Computed values

compound & symmetry & system & functional & remark & result & experimental value \\
\hline
orthorhombic TiNbO4 & Cmmm & double counting: following, kelvin: 600 & PBEsol+DMFT at 600 K, paramagnetic & - & paramagnet's gap by DMFT 0.0 eV; mass enhancement by DMFT 1.2; electronic heat capacity coefficient γ by DMFT, per formula unit 10.0 mJ/(mol K²); paramagnet's largest lasting local moment along one axis by DMFT 0.2 μB; largest instantaneous local moment along one axis by DMFT 1.45 μB & - \\
VOBr2 & Imm2 & double counting: following, kelvin: 600 & PBEsol+DMFT at 600 K with no U on the anions, paramagnetic & - & paramagnet's gap by DMFT 0.7 eV; paramagnet's largest lasting local moment along one axis by DMFT 1.1 μB; largest instantaneous local moment along one axis by DMFT 1.76 μB & - \\
tetragonal Ba2CoTaO6 & I4/mmm & double counting: following, kelvin: 600 & PBEsol+DMFT at 600 K, paramagnetic & - & paramagnet's gap by DMFT 3.0 eV; paramagnet's largest lasting local moment along one axis by DMFT 3.7 μB; largest instantaneous local moment along one axis by DMFT 3.75 μB & - \\
trigonal LaCoBr & P-3m1 & double counting: following, kelvin: 600 & PBEsol+DMFT at 600 K, paramagnetic & - & paramagnet's gap by DMFT 0.0 eV; mass enhancement by DMFT 1.6; electronic heat capacity coefficient γ by DMFT, per formula unit 14.2 mJ/(mol K²); paramagnet's largest lasting local moment along one axis by DMFT 0.3 μB; largest instantaneous local moment along one axis by DMFT 1.45 μB & - \\
NiPO4 & C2/c & double counting: following, kelvin: 600 & PBEsol+DMFT at 600 K with no U on the anions, paramagnetic & - & paramagnet's gap by DMFT 0.0 eV; paramagnet's largest lasting local moment along one axis by DMFT 1.0 μB; largest instantaneous local moment along one axis by DMFT 1.44 μB & - \\
trigonal Fe2IrH & P-3m1 & double counting: fixed, kelvin: 600 & PBEsol+DMFT at 600 K with a fixed double counting, paramagnetic & - & paramagnet's gap by DMFT 0.0 eV; mass enhancement by DMFT 3.6; electronic heat capacity coefficient γ by DMFT, per formula unit 50.3 mJ/(mol K²); paramagnet's largest lasting local moment along one axis by DMFT 1.7 μB; largest instantaneous local moment along one axis by DMFT 2.33 μB & - \\
cubic CuNi2O4 & Fd-3m & double counting: fixed, kelvin: 600 & PBEsol+DMFT at 600 K with a fixed double counting, paramagnetic & - & paramagnet's gap by DMFT 0.0 eV; mass enhancement by DMFT 2.3; electronic heat capacity coefficient γ by DMFT, per formula unit 28.5 mJ/(mol K²); paramagnet's largest lasting local moment along one axis by DMFT 0.7 μB; largest instantaneous local moment along one axis by DMFT 1.41 μB & - \\
tetragonal CsFeO2 & I-42d & double counting: following, kelvin: 600 & PBEsol+DMFT at 600 K, paramagnetic & - & paramagnet's gap by DMFT 3.7 eV; paramagnet's largest lasting local moment along one axis by DMFT 4.6 μB; largest instantaneous local moment along one axis by DMFT 4.67 μB & - \\
KTiO2 & R-3m & double counting: following, kelvin: 600 & PBEsol+DMFT at 600 K, paramagnetic & - & paramagnet's gap by DMFT 0.0 eV; mass enhancement by DMFT 2.5; electronic heat capacity coefficient γ by DMFT, per formula unit 17.6 mJ/(mol K²); paramagnet's largest lasting local moment along one axis by DMFT 0.6 μB; largest instantaneous local moment along one axis by DMFT 1.34 μB & - \\
LiNiO2 & P21/c & u: 12.0, double counting: following, kelvin: 600 & PBEsol+DMFT at 600 K with U = 12 eV, paramagnetic & - & paramagnet's gap by DMFT 0.0 eV; paramagnet's largest lasting local moment along one axis by DMFT 1.0 μB; largest instantaneous local moment along one axis by DMFT 1.39 μB & LiNiO2 (R-3m): band gap = 0.4 eV (powder) \\
double perovskite Ca2FeOsO6 & P21/c & double counting: following, kelvin: 600 & PBEsol+DMFT at 600 K, paramagnetic & - & paramagnet's gap by DMFT 0.0 eV; paramagnet's largest lasting local moment along one axis by DMFT 4.3 μB; largest instantaneous local moment along one axis by DMFT 4.36 μB & Ca2FeOsO6 (P21/c): band gap = 1.2 eV \\
Ti3O2F5 & Immm & double counting: fixed, kelvin: 600 & PBEsol+DMFT at 600 K with a fixed double counting, paramagnetic & - & paramagnet's gap by DMFT 0.0 eV; mass enhancement by DMFT 1.9; electronic heat capacity coefficient γ by DMFT, per formula unit 30.8 mJ/(mol K²); paramagnet's largest lasting local moment along one axis by DMFT 0.5 μB; largest instantaneous local moment along one axis by DMFT 1.33 μB & - \\
orthorhombic Ni2PtO4 & Cmmm & double counting: following, kelvin: 600 & PBEsol+DMFT at 600 K, paramagnetic & - & paramagnet's gap by DMFT 2.4 eV; paramagnet's largest lasting local moment along one axis by DMFT 1.9 μB; largest instantaneous local moment along one axis by DMFT 1.92 μB & - \\
orthorhombic LiScFe2P2 & Pmn21 & double counting: fixed, kelvin: 600 & PBEsol+DMFT at 600 K with a fixed double counting, paramagnetic & - & paramagnet's gap by DMFT 0.0 eV; mass enhancement by DMFT 2.8; electronic heat capacity coefficient γ by DMFT, per formula unit 44.6 mJ/(mol K²); paramagnet's largest lasting local moment along one axis by DMFT 1.3 μB; largest instantaneous local moment along one axis by DMFT 2.12 μB & - \\
BaFeCoAs2 & I-4m2 & double counting: fixed, kelvin: 600 & PBEsol+DMFT at 600 K with a fixed double counting, paramagnetic & - & paramagnet's gap by DMFT 0.0 eV; mass enhancement by DMFT 1.7; electronic heat capacity coefficient γ by DMFT, per formula unit 12.7 mJ/(mol K²); paramagnet's largest lasting local moment along one axis by DMFT 0.9 μB; largest instantaneous local moment along one axis by DMFT 2.07 μB & - \\
orthorhombic ErMnC2 & Amm2 & double counting: fixed, kelvin: 600 & PBEsol+DMFT at 600 K with a fixed double counting, paramagnetic & 4f levels left out; 4f moments left out & paramagnet's gap by DMFT 0.0 eV; mass enhancement by DMFT 3.2; electronic heat capacity coefficient γ by DMFT, per formula unit 21.0 mJ/(mol K²); lasting local moment by DMFT 1.6 μB; instantaneous local moment by DMFT 2.44 μB & - \\
Ni9Bi & I4/mmm & u: 7.4, double counting: fixed, kelvin: 600 & PBEsol+DMFT at 600 K with U = 7.4 eV and a fixed double counting, paramagnetic & - & paramagnet's gap by DMFT 0.0 eV; mass enhancement by DMFT 1.9; electronic heat capacity coefficient γ by DMFT, per formula unit 137.6 mJ/(mol K²); paramagnet's largest lasting local moment along one axis by DMFT 0.3 μB; largest instantaneous local moment along one axis by DMFT 1.04 μB & - \\
rhombohedral CoNi & R-3m & double counting: fixed, kelvin: 600 & PBEsol+DMFT at 600 K with a fixed double counting, paramagnetic & - & paramagnet's gap by DMFT 0.0 eV; mass enhancement by DMFT 2.1; electronic heat capacity coefficient γ by DMFT, per formula unit 31.7 mJ/(mol K²); paramagnet's largest lasting local moment along one axis by DMFT 0.9 μB; largest instantaneous local moment along one axis by DMFT 1.65 μB & - \\
Ti3Sb & Pm-3n & double counting: fixed, kelvin: 600 & PBEsol+DMFT at 600 K with a fixed double counting, paramagnetic & - & paramagnet's gap by DMFT 0.0 eV; mass enhancement by DMFT 1.3; electronic heat capacity coefficient γ by DMFT, per formula unit 23.2 mJ/(mol K²); paramagnet's largest lasting local moment along one axis by DMFT 0.3 μB; largest instantaneous local moment along one axis by DMFT 1.70 μB & Ti3Sb (Pm-3n): band gap = 0 eV (a metal, no gap) \\
scacchite (MnCl2) & R-3m & u: 4.5, double counting: following, kelvin: 600 & PBEsol+DMFT at 600 K with U = 4.5 eV, paramagnetic & - & paramagnet's gap by DMFT 4.8 eV; paramagnet's largest lasting local moment along one axis by DMFT 4.8 μB; largest instantaneous local moment along one axis by DMFT 4.86 μB & - \\
orthorhombic TiOF & Pmn21 & double counting: following, kelvin: 600 & PBEsol+DMFT at 600 K, paramagnetic & - & paramagnet's gap by DMFT 1.7 eV; paramagnet's largest lasting local moment along one axis by DMFT 1.0 μB; largest instantaneous local moment along one axis by DMFT 1.30 μB & - \\
monoclinic MnSbF8 & C2 & double counting: following, kelvin: 600 & PBEsol+DMFT at 600 K, paramagnetic & - & paramagnet's gap by DMFT 3.5 eV; paramagnet's largest lasting local moment along one axis by DMFT 3.9 μB; largest instantaneous local moment along one axis by DMFT 3.98 μB & - \\
tetragonal LuCo4Ge2 & P42/mnm & double counting: fixed, kelvin: 600 & PBEsol+DMFT at 600 K with a fixed double counting, paramagnetic & - & paramagnet's gap by DMFT 0.0 eV; mass enhancement by DMFT 1.7; electronic heat capacity coefficient γ by DMFT, per formula unit 33.9 mJ/(mol K²); paramagnet's largest lasting local moment along one axis by DMFT 0.4 μB; largest instantaneous local moment along one axis by DMFT 1.50 μB & - \\
hexagonal Ti2Mn2AlC3 & P63/mmc & double counting: fixed, kelvin: 600 & PBEsol+DMFT at 600 K with a fixed double counting, paramagnetic & - & paramagnet's gap by DMFT 0.0 eV; mass enhancement by DMFT 2.8; electronic heat capacity coefficient γ by DMFT, per formula unit 46.0 mJ/(mol K²); paramagnet's largest lasting local moment along one axis by DMFT 1.3 μB; largest instantaneous local moment along one axis by DMFT 2.27 μB & - \\